DFT results

Within PET-MAD-S 1.6+D3(BJ) (machine-learned potential), Li$_{\mathrm{i}}^{0}$ in hexagonal ordered W$_{0.5}$Mo$_{0.5}$S$_{2}$ (space group P$\bar{6}$m2, no. 187) (24 atoms per supercell, pure elements as reference) is found to have an E$_{form}$ of -1.46 eV.

Within r2SCANh, tetragonal ZnBe$_{4}$O$_{5}$ (space group I$\bar{4}$, no. 82) is found to have a theoretical lowest direct bandgap of 6.71 eV, a calculated density of 3.96 g/cc and a formation energy ΔE$_{cp}$ relative to the most competing phases of 60 meV atom⁻¹.

ilmenite-type LiAsO$_{3}$ was studied in HSE06, where its enthalpy of formation equals -1.62 eV atom⁻¹.

Within PBEsol, ZrTaC2 (space group P4/mmm) is found to have a cell length a of 3.221 Å, a unit-cell parameter c of 4.530 Å, a calculated density of 10.47 g/cc and an average distance from each atom to its closest neighbor of 2.265 Å.

Within Boltzmann equation in PET-MAD (on a structure that the potential relaxed and DFT didn't), orthorhombic BeSiS$_{3}$ (space group C222, no. 21) (temperature: 300) is found to have a Tr(κ$_{L}$)/3 at 300 K (BTE, ML interatomic potential) of 25.90 W/mK, a lattice thermal conductivity (LTC) along the highest-LTC direction, MLFF-based BTE, 300 K of 30.00 W/mK, a LTC in the most thermally resistive direction at 300 K from the phonon Boltzmann equation with MLIP force constants of 18.6 W/mK, a κ$_{ph}$ anisotropy ratio (max/min, 300 K, MLFF + BTE) of 1.62, a MLIP-BTE average κ$_{lat}$ at 300 K with no isotope scattering of 26.60 W/mK and a mean ratio of phonon linewidth to phonon frequency at 300 K from the Boltzmann equation with MLIP force constants of 0.5 %.

ZrAl4C4 (space group P-3m1) was studied in PBEsol, Reuss's bound at 300 K, where its Reuss-averaged bulk modulus at 300 K (PBEsol) equals 175 GPa.

tetragonal NaPbIO$_{6}$ (space group P4$_{2}$nm, no. 102) was studied in r2SCAN+rVV10, where its net magnetization equals 0.00 μB per atom.

Within PBE, Hf2Al3C4 (space group P63/mmc) is found to have a modulus of rigidity (G) of 154.8 GPa and a Young's modulus (Y) of 367 GPa.

tetragonal ordered Hf$_{0.5}$Ti$_{0.5}$C (space group P4/mmm, no. 123) was studied in r2SCAN (remark: without LO-TO splitting), where its highest optical phonon frequency at Γ equals 651 cm-1.

trigonal HfSiC$_{2}$ (space group P3m1, no. 156) was studied in SevenNet-l3i5+D3(BJ) (machine-learned potential), where its mean atomic volume equals 13.3 Å³/atom.

Within PBEsol, orthorhombic ordered CdS$_{0.5}$Se$_{0.5}$ (space group Pmc2$_{1}$, no. 26) is found to have a mean atomic volume of 26.5 Å³/atom.

Within r2SCAN+rVV10, monoclinic KGe$_{5}$As$_{5}$P$_{2}$ (space group C2/m, no. 12) is found to have an ε(0) of 12.8.

hexagonal BaAgP (space group P6$_{3}$/mmc, no. 194) was studied in DD-r2SCANH with spin-orbit coupling, where its smallest vertical gap relative to the band gap E$_{g}$, both from DD-r2SCANH equals 0.47 eV.

Within r2SCAN+U, rhombohedral Sr$_{4}$Ni$_{2}$V$_{2}$O$_{11}$ (space group R$\bar{3}$m, no. 166) is found to have a mean atomic volume of 13.2 Å³/atom.

trigonal Pb$_{2}$TeBr$_{2}$ (space group P$\bar{3}$m1, no. 164) was studied in r2SCAN+rVV10, where its calculated density equals 6.71 g/cc, its formation energy ΔE$_{cp}$ relative to the most competing phases equals 38 meV atom⁻¹ and its cohesion energy equals 3.13 eV atom⁻¹.

orthorhombic Hf$_{2}$TiSe$_{6}$ (space group Immm, no. 71) was studied in PBEsol, where its electronic DOS in a window of about ±0.2 eV centered on the Fermi energy equals 0.545 states/eV per atom, its spin polarization near E$_{F}$ equals 59.98 % and its maximum local spin moment equals 0.477 Bohr magnetons.

Experimentally, Lu2Hf2O7 (defect-fluorite, Fm-3m) has a density of 9.95 g/cm³. orthorhombic Lu$_{2}$Hf$_{2}$O$_{7}$ (space group Ama2, no. 40) was studied in HSE06, where its theoretical lowest direct bandgap equals 5.32 eV, its theoretical SOC-corrected band gap equals 5.29 eV, its calculated density equals 9.82 g/cc and its formation energy ΔE$_{cp}$ relative to the most competing phases equals 52 meV atom⁻¹.

In experiments on MnF3 (C2/c), the volume is 12.55 Å³/atom (diffraction). Within r2SCAN+U, orthorhombic MnF$_{3}$ (space group Pnma, no. 62) is found to have a mean atomic volume of 13.1 Å³/atom.

tetragonal RaYbSbH (space group P4/nmm, no. 129) was studied in r2SCAN+rVV10, where its enthalpy of formation equals -0.98 eV atom⁻¹.

monoclinic Dy$_{2}$Sc$_{3}$S$_{6}$ (space group C2/c, no. 15) was studied in r2SCAN, where its calculated density equals 4.79 g/cc, its formation energy ΔE$_{cp}$ relative to the most competing phases equals 2 meV atom⁻¹ and its DOS at E$_{F}$ equals 0.42 per eV per atom.

Be$_{\mathrm{B}}$ in orthorhombic BPS$_{4}$ (space group I222, no. 23) was studied in the study of a defect (r2SCAN+rVV10, against HSE06's band edges, with one trapped carrier's self-interaction removed), where its mid-gap defect formation energy in the most favourable chemical-potential limit equals 0.31 eV.

tetragonal LiPdTe (space group P4/nmm, no. 129) was studied in r2SCAN, where its calculated density equals 6.83 g/cc, its cohesion energy equals 3.33 eV atom⁻¹ and its DOS at E$_{F}$ equals 0.519 per eV per atom.

Within r2SCAN, harmonic, Ni2BeSi (space group Fm-3m) (element: Ni) is found to have a lowest zone-center optical phonon frequency from r2SCAN (imaginary modes shown as negative) of 204 cm-1, a highest zone-centre mode frequency from r²SCAN, neglecting LO–TO splitting of 411 cm-1, a DFT (r2SCAN) frequency of the lowest-lying period-doubling lattice mode (imaginary taken as negative) of 109 cm-1, a wavenumber of the largest imaginary mode at the r²SCAN level (written as negative, 0 if absent) of 0 cm-1, a highest r2SCAN phonon frequency of 433 cm-1 and a first moment of the normalized r2SCAN phonon density of states of 275 cm-1.

Within r2SCAN+rVV10, hexagonal MnPdGa (space group P6$_{3}$/mmc, no. 194) is found to have a calculated density of 8.68 g/cc, a formation energy ΔE$_{cp}$ relative to the most competing phases of -26 meV atom⁻¹, a cohesion energy of 4.16 eV atom⁻¹ and a DOS at E$_{F}$ of 0.31 per eV per atom.

tetragonal CdTlSb (space group P4/nmm, no. 129) was studied in r2SCAN, where its enthalpy of formation equals -0.09 eV atom⁻¹.

When CdSiP2 (I-42d) is measured, the smallest direct gap is 2.75 eV (chalcopyrite, 300 K, A, B, C transitions unresolved, electroreflectance). chalcopyrite CdSiP$_{2}$ was studied in r2SCAN, where its theoretical lowest direct bandgap equals 1.60 eV.

monoclinic Rb$_{2}$H$_{2}$TeSe (space group Pm, no. 6) was studied in r2SCAN+rVV10, where its orientation-averaged dn/dp equals 60.05 10⁻³ per GPa, its stress-optical constant C$_{max}$ equals 41.7 per TPa, its highest AO figure of merit for longitudinal acoustic waves equals 177.98 10⁻¹⁵ s³/kg and its largest Brillouin scattering figure of merit n⁷p²/ρv equals 1694.7 10⁻⁹ m² s/kg.

tetragonal InAl$_{2}$N$_{2}$Sb (space group I$\bar{4}$m2, no. 119) was studied in PET-OMAD-S (machine-learned potential), where its mean atomic volume equals 16.9 Å³/atom.

Within PBE, orthorhombic LiTi$_{5}$Sn$_{3}$ (space group Cmcm, no. 63) is found to have a calculated density of 6.11 g/cc, a cohesion energy of 4.49 eV atom⁻¹ and a DOS at E$_{F}$ of 1.10 per eV per atom.

Within r2SCAN, tetragonal Zr$_{4}$TcOs$_{3}$ (space group P4/mmm, no. 123) is found to have a net magnetization of 0.00 μB per atom.

hexagonal SrLaAgBr$_{6}$ (space group P$\bar{6}$, no. 174) was studied in r2SCAN, where its enthalpy of formation equals -1.92 eV atom⁻¹.

Ta3Ir2Be7 (space group R-3m) was studied in PBE, where its mean atomic volume equals 12.0 Å³/atom.